DFT results

Task: estimate the r2SCAN meta-GGA result for Fe$_2$RhPt$_4$Cu [P4mm].
Answer: volume 14.0 Å³/atom

Q: What does r2SCAN meta-GGA give for YPS [Pnma]?
A: The volume is 20.0 Å³/atom.

Q: What does r2SCAN meta-GGA give for Ag$_2$GeS$_3$ [Imm2]?
A: The mean Bader basin volume (Ag) is 21.8 Å³, the mean Bader basin volume (Ge) is 13.7 Å³ and the mean Bader basin volume (S) is 25.4 Å³.

Q: What does GGA-PBEsol give for VNi2Zn [P4/mmm]?
A: The lowest optical phonon at the zone centre (negative if imaginary) is 154.2 cm⁻¹.

Q: What does r2SCAN meta-GGA give for Sc3NS2 [Immm]?
A: The energy of formation is -2.04 eV/atom.

Q: What does r2SCAN+rVV10 give for a (011)-oriented Cs$_3$SbS$_4$ surface [Pnma]?
A: The surface ionization energy is 5.22 eV.

Task: estimate the r2SCAN meta-GGA result for FeTi2Si2 [C2/m].
Answer: lattice constant a 9.321 Å, lattice constant b 3.769 Å, lattice constant c 8.920 Å, density 4.982 g/cm³, mean distance to the nearest neighbour 2.362 Å and β of the conventional cell 117.9 °

Q: What does r2SCAN + spin-orbit coupling give for electrons in RbSbO2 [C2/c]?
A: The Seebeck coefficient at 300 K (doping 1e+18 per cm³) is -499 μV/K, the Seebeck coefficient at 300 K (doping 1e+19 per cm³) is -302 μV/K, the Seebeck coefficient at 300 K (doping 1e+20 per cm³) is -124 μV/K and the Seebeck coefficient at 300 K (doping 1e+21 per cm³) is -30 μV/K.

Task: estimate the r2SCAN+rVV10 with HSE06 band edges result for a substitutional lithium impurity at the strontium site in Sr$_3$AlP$_3$ [Cmce] (site 8f at 0 0.17 0.15) (remark: further charges may be stable).
Answer: transition level above valence band (0/-1) 0.39 eV and transition level below conduction band (0/-1) 1.41 eV

Task: estimate the r2SCAN meta-GGA result for cubic perovskite KMgH$_3$.
Answer: volume 12.7 Å³/atom
Measurements on it find a volume of 13.04 Å³/atom (diffraction).

Q: What does r2SCAN meta-GGA give for Zr2Pd3Au4 [C2/m]?
A: The interband ε2 (0.5 eV) is 49, the interband ε2 (0.75 eV) is 35, the interband ε2 (1 eV) is 24, the interband ε2 (1.25 eV) is 23, the interband ε2 (1.5 eV) is 21 and the interband ε2 (2 eV) is 20.

Q: What does r2SCAN meta-GGA give for Zr5Al [Cmmm]?
A: The elastic constant (C44) is 41.6 GPa, the elastic constant (C55) is 67.0 GPa and the elastic constant (C66) is 42.1 GPa.